compound, symmetry, system, theory, remark, result, experiment
Ga in place of Si at the interface of PtSi(001) on Si(001), -, 0.84×10¹⁴ per cm², DFT (r2SCAN), an idealized interface; this method failed its lab check, segregation energy (from the interior of Si) -1.19 eV; segregation energy (from the interior of PtSi) 0.04 eV; partition energy (inside PtSi less inside Si) -1.23 eV, -
paracostibite (CoSbS), -, "arsenic substitutional on sulfur, in the growth that favours it most", r2SCAN with HSE06 band edges, -, formation energy with Fermi level at valence band top (charge 0) 1.10 eV; formation energy with Fermi level at valence band top (charge -1) 1.11 eV, -
Eu2W3O12, C2/c, -, DFT (r2SCAN), -, volume 14.0 Å³/atom, volume = 13.89 Å³/atom (diffraction)
D03 GaFe3, -, "tin substitutional on gallium, 12.5% Sn", MS1, -, density of states within about 0.4 eV of the Fermi level 0.722 states/eV per atom; spin polarisation near the Fermi level -41.23 %; net spin moment of the cell 57.1 μB; largest spin moment on one atom 2.529 μB, -